First-principles data

- Ce3Au6Sn5 [Pmmn], 119Sn Mössbauer spectrum: r2SCAN site-averaged isomer shift δ_IS (CaSnO3 or SnO2 reference) 1.90 mm/s
- Cd2HgSe2Te [Cm]: r2SCAN (remark: doubtful: the gap is so narrow that the bands may be crossed or inverted) computed band gap E_g 0.0 eV
- Ga3AlTeSe3 [P3m1], +0.5% biaxial strain in the (0001) plane: CHGNet 0.3.0+D3(BJ) (machine-learned potential) ΔE vs. the undeformed cell 0.405 meV atom⁻¹, average in-plane stress (σ_xx + σ_yy)/2 (tensile > 0) 0.498 GPa
- SnHfSi2O8 [Cmm2]: HSE06 cell volume per atom 10 Å^3/atom
- Mg5ZnO6 [C2/m], Zn-site Al, in the growth that favours it most: r2SCAN with HSE06 band edges E_f(q = +1, E_F = E_VBM) -2.69 eV, E_f(q = 0, E_F = E_VBM) 2.78 eV
- Cs3B6H12Se4Br [P63mc]: r2SCAN (remark: signs depend on the cell's orientation) d33 (SHG) 1.18 pm/V, d31 (SHG) -0.07 pm/V
- TiMnRu2 [P4/mmm]: r2SCAN Fermi-level density of states 0.65 per eV per atom
- BaZnP2O7 [P-1]: r2SCAN wavenumber ν̃ of the most intense IR line 1057 1/cm, intensity of the strongest IR band 1262 km/mol, total infrared intensity 6834 km/mol, max. polar LO freq. 1260 1/cm
- Cr3Co4Ge2 [P-3m1]: HISS (remark: doubtful: the cell isn't fully relaxed) cell volume per atom 13 Å^3/atom
- LaBi2Cu2O4Se2 [I4/mmm]: r2SCAN+rVV10 d_NN(Bi–O) 2.24 Å, d_NN(Cu–Se) 2.45 Å, d_NN(La–O) 2.49 Å
- Zr12In2SnBi [Fm-3]: PET-MAD-S 1.6 (machine-learned potential) bulk modulus B 94 GPa
- La2PdZn4Ge3 [P-4m2]: r2SCAN CIE L* 79, a* (CIELAB colour) -1, CIE 1976 b* coordinate 2, C* value in CIELAB color space 2
- Mg3NF3 [Pm-3m]: GW (G0W0@r2SCAN) computed band gap E_g 7.0 eV
- Cd6S3Se2Te [P3m1]: PBEsol bulk modulus B 53 GPa
- anatase (TiO2), -1% biaxial strain in the (100) plane: rigid-ion Morse (force field) cell volume per atom 11 Å^3/atom; vs expt.: unstrained TiO2 (I41/amd): volume 11.36 Å³/atom (diffraction)
- CrB-type NbB, -0.8% biaxial strain in the (001) plane: r2SCAN near-Fermi-level density of states (DOS, window half-width ≈ 0.2 eV) 0.221 states/eV per atom, mean Fermi speed 6.250 10⁵ m/s, ΔE vs. the undeformed cell 2.730 meV atom⁻¹, average in-plane stress (σ_xx + σ_yy)/2 (tensile > 0) -4.893 GPa